{"formula": "Al2O3 (R-3c, hexagonal axes, Z = 6, diffraction)", "source": "experimental", "volume of the unit cell [Å³]": 254.5}
{"formula": "CsSnBr3 (cubic perovskite, Pm-3m, 5 atoms per cell, 300 K, powder XRD)", "source": "experimental", "volume of the unit cell [Å³]": 195.4}
{"formula": "P4S3I2 (Pnma, Z = 4, diffraction)", "source": "experimental", "volume of the unit cell [Å³]": 1023}
{"formula": "Tb (hcp, P63/mmc, 2 atoms per cell, 297 K, X-ray diffraction)", "source": "experimental", "volume of the unit cell [Å³]": 63.94}
{"formula": "CaBr2(H2O)6 (P321, 21 atoms per cell, single crystal, X-ray diffraction)", "source": "experimental", "volume of the unit cell [Å³]": 231.8}
{"formula": "FeCO3 (siderite, R-3c, hexagonal axes, 30 atoms per cell, powder, natural mineral in iron ore, XRD Rietveld refinement)", "source": "experimental", "volume of the unit cell [Å³]": 293.7}
{"formula": "YO (Fm-3m, 8 atoms per cell, polycrystal, X-ray diffraction of pellets)", "source": "experimental", "volume of the unit cell [Å³]": 115.6}
{"formula": "Cs3TiF7 (P4/mbm, 22 atoms per cell, diffraction)", "source": "experimental", "volume of the unit cell [Å³]": 453.2}
{"formula": "PtP2 (pyrite type, Pa-3, 12 atoms per cell)", "source": "experimental", "volume of the unit cell [Å³]": 184.8}
{"formula": "LaOFeAs (tetragonal ZrCuSiAs-type, P4/nmm, Z = 2, 175 K, neutron powder diffraction)", "source": "experimental", "volume of the unit cell [Å³]": 141.9}
{"formula": "AgGaTe2 (chalcopyrite, I-42d, Z = 4, 301 K, X-ray powder diffraction)", "source": "experimental", "volume of the unit cell [Å³]": 478.6}
{"formula": "C5H5N2 (P21212, 48 atoms per cell, 300 K, diffraction)", "source": "experimental", "volume of the unit cell [Å³]": 459.9}
{"formula": "Sr (γ (bcc), Im-3m, 2 atoms per cell, high-temperature phase)", "source": "experimental", "volume of the unit cell [Å³]": 114.1}
{"formula": "ScCl3 (R-3, hexagonal axes, 24 atoms per cell, 293 K, diffraction)", "source": "experimental", "volume of the unit cell [Å³]": 626.6}
{"formula": "CaAgSb (Pnma, Z = 4, powder XRD)", "source": "experimental", "volume of the unit cell [Å³]": 297.1}
{"formula": "SrCr2As2 (I4/mmm, Z = 2)", "source": "experimental", "volume of the unit cell [Å³]": 200.3}
{"formula": "UBe13 (NaZn13-type cubic, Fm-3c, Z = 8, 300 K, powder XRD)", "source": "experimental", "volume of the unit cell [Å³]": 1079}
{"formula": "HoPd3S4 (NaPt3O4 type, Pm-3n, 16 atoms per cell, powder diffraction)", "source": "experimental", "volume of the unit cell [Å³]": 292}
{"formula": "Na5Fe3F14 (P21/c, 44 atoms per cell, 293 K, diffraction)", "source": "experimental", "volume of the unit cell [Å³]": 567}
{"formula": "BN (hexagonal (B12), P63/mmc, Z = 2)", "source": "experimental", "volume of the unit cell [Å³]": 36.56}
{"formula": "Fe3O4 (Fd-3m, 56 atoms per cell, diffraction)", "source": "experimental", "volume of the unit cell [Å³]": 592}
{"formula": "TiO2 (anatase, I41/amd, 12 atoms per cell)", "source": "experimental", "volume of the unit cell [Å³]": 135.3}
{"formula": "C8H8ClN3S (P-1, 42 atoms per cell, 173 K, diffraction)", "source": "experimental", "volume of the unit cell [Å³]": 474.7}
{"formula": "CaGeF6 (ordered ReO3 type, Fm-3m, Z = 4, high-temperature form, at or above 390 K)", "source": "experimental", "volume of the unit cell [Å³]": 504.4}